DFT results

Q: What does PET-OMAD-S (machine-learned potential) give for α-GeTe (R3m)?
A: The average volume per atom is 26.1 Å3/atom.
As measured, GeTe (Fm-3m) has a volume of 27.16 Å³/atom (diffraction).

Q: What does hybrid DFT (HSE06) give for Cs2NaEuF6 (Fm-3m)?
A: The calculated band gap E_g is 5.21 eV.

Q: What does r2SCAN+D4 give for Ti(SCN)2Cl2 (P-1)?
A: The frequency of the lowest-lying optical mode is 46 1/cm, the wavenumber of the highest vibrational mode at the Brillouin zone center with TO–LO splitting is 2153 1/cm, the total width of the hyperbolic bands is 352 1/cm and the frequency of the softest polar mode is 76 1/cm.

Q: What does DFT-PBEsol give for BaGaSn (P63/mmc) (wavelength: 1064, thickness: 10)?
A: The smallest principal value of ħω_p is 2.30 eV, the spectral reflectance at 1064 nm is 50 %, the localised surface plasmon Q factor (−ε_1/ε_2) for 1064 nm light is 0.00, the CIELAB L* is 72, the CIELAB a* is 7 and the b* value is 0.00.

Q: What does DFT (r2SCAN) give for ScOsGa2 (P4/mmm)?
A: The calculated band gap E_g is 0.00 eV.

Q: What does DFT (r2SCAN) give for RuInGa2 (Pmn21)?
A: The theoretical density is 7.69 g/cm³, the energy above the lowest-energy combination of other phases is 12 meV/atom and the cohesive energy is 3.93 eV atom⁻¹.

Task: estimate the DFT-PBE result for cubic aluminum phosphide.
Answer: average volume per atom 20.9 Å3/atom

Q: What does DFT-PBEsol give for a film, in (11-20) orientation, of yttrium diboride (ca. 12 Å thick, outermost yttrium exchanged for hafnium)?
A: The average distance from each atom to its closest neighbor is 2.056 angstrom, the vertical height h between the lowest and highest atoms is 9.536 angstrom and the substituent–host NN distance in the slab is 2.564 angstrom.

Q: What does r2SCAN+rVV10 give for wurtzite MgTe (P63mc) (remark: without LO-TO splitting)?
A: The highest phonon wavenumber at q = 0 (without LO–TO splitting) is 268 1/cm.

Q: What does r2SCAN+D4 give for molybdenum dibromide dioxide (Cc)?
A: The static dielectric constant ε_0 is 7.1.

Q: What does r2SCAN+rVV10 give for Bi2(PO4)Cl3(0 0 1) surface (P21/m)?
A: The surface ionisation energy is 8.62 eV.

Q: What does vdW-DF-cx give for palladium disulfide (P-3m1)?
A: The formation enthalpy is -0.28 eV atom⁻¹.
When PdS2 (Pbca) is measured, the formation enthalpy is -18.7 kcal/mol, or -0.27 eV/atom (298 K).

Task: estimate the DFT-PBE result for parascandolaite (potassium magnesium fluoride) (at 3 GPa) (remark: doubtful).
Answer: m_h* (harmonic average over directions) 2.580 m_0

Q: What does r2SCAN+D3 give for barium pernitride (P42/mnm)?
A: The formation enthalpy is -0.65 eV atom⁻¹.
As measured, BaN2 (C2/c) has a formation enthalpy of -41 kcal/mol (298 K).

Task: estimate the DFT (r2SCAN) result for BaBi2Sb2O9 (I4/mmm).
Answer: effective mass of electrons 0.43 m_0

Task: estimate the DFT (r2SCAN) result for Li7AsF4 (I4/mmm).
Answer: total magnetic moment per atom 0.00 Bohr magnetons per atom